MgB4 (Pnma): calculated and measured properties

### Volume
| source | value | notes |
|---|---|---|
| optB86b-vdW | 8.93 Å³/atom | calculated |
| MACE-MPA-0 (a learned potential that was trained on PBE), at its own relaxed structure and not DFT's | 8.87 Å³/atom | calculated |
| MACE-MPA-0 (machine-learned potential) | 8.87 Å³/atom | calculated |
| LAK | 8.91 Å³/atom | calculated |
| r2SCAN+rVV10 | 8.86 Å³/atom | calculated |
| PBE0 | 8.83 Å³/atom | calculated |
| revPBE+D3 | 8.59 Å³/atom | calculated |
| DFT-PBE | 8.95 Å³/atom | calculated |
| DFT-r2SCAN | 8.88 Å³/atom | calculated |
| DFT-HSE06 | 8.83 Å³/atom | calculated |
| BLYP | 9.1 Å³/atom | calculated |
| revTPSS | 8.83 Å³/atom | calculated |
| DFT (LDA) | 8.6 Å³/atom | calculated |
| DFT-PBEsol | 8.832 Å³/atom | calculated |
| expt. | 9.04 Å³/atom | diffraction |

### Density
| source | value | notes |
|---|---|---|
| DFT-r2SCAN | 2.53 g/cm³ | calculated |
| SCAN | 2.55 g/cm³ | calculated |
| DFT-PBE | 2.51 g/cm³ | calculated |
| HSE06+D3 | 2.62 g/cm³ | calculated |
| DFT-PBEsol | 2.54 g/cm³ | calculated |
| DFT (LDA) | 2.61 g/cm³ | calculated |
| DFT-HSE06 | 2.54 g/cm³ | calculated |
| r2SCAN+rVV10 | 2.53 g/cm³ | calculated |
| expt. | 2.495 g/cm³ | pycnometry |

### Formation energy
| source | value | notes |
|---|---|---|
| DFT-r2SCAN | -0.175 eV/atom | calculated |
| DFT (LDA) | -0.149 eV/atom | calculated |
| BEEF-vdW | -0.126 eV/atom | calculated |
| DFT-PBE | -0.14 eV/atom | calculated |
| B3LYP | -0.193 eV/atom | calculated |
| DFT-PBEsol | -0.139 eV/atom | calculated |
| MS2 | -0.139 eV/atom | calculated |
| PBE0 | -0.153 eV/atom | calculated |
| r2SCAN-L | -0.161 eV/atom | calculated |
| rVV10 | -0.131 eV/atom | calculated |
| revPBE | -0.137 eV/atom | calculated |
| rev-vdW-DF2 | -0.142 eV/atom | calculated |
| HSE06+D3 | -0.182 eV/atom | calculated |
| DFT-HSE06 | -0.152 eV/atom | calculated |
| expt. | -105.1 kJ/mol, or -0.2179 eV/atom | formation enthalpy, 298 K |
| expt. | -73.67 kJ/mol, or -0.1527 eV/atom | formation enthalpy, calorimetry |
| expt. | -71.93 kJ/mol, or -0.1491 eV/atom | formation enthalpy, calorimetry |
| expt. | -25.1 kcal/mol, or -0.218 eV/atom | formation enthalpy, 298 K, high-temperature equilibrium |

### Heat capacity at 300 K
| source | value | notes |
|---|---|---|
| DFT-r2SCAN | 69.5 J/(K mol MgB4) | calculated |
| r2SCAN+rVV10, quasi-harmonic to first order, at constant pressure, with the electrons' part, if any | 70 J/(K mol MgB4) | calculated |
| PBEsol, quasi-harmonic to first order, at constant pressure, with the electrons' part, if any | 70.5 J/(K mol MgB4) | calculated |
| first-order quasi-harmonic phonons in HSE06 (with r2SCAN's k-mesh correction) | 68.5 J/(K mol MgB4) | calculated |
| expt. | 70.35 J/(mol K) | heat capacity, 299.53 K, corrected for impurities |
| expt. | 16.78 cal/(mol K) | heat capacity, 293 K |
| expt. | 70.17 J/(mol K) | heat capacity, 298 K |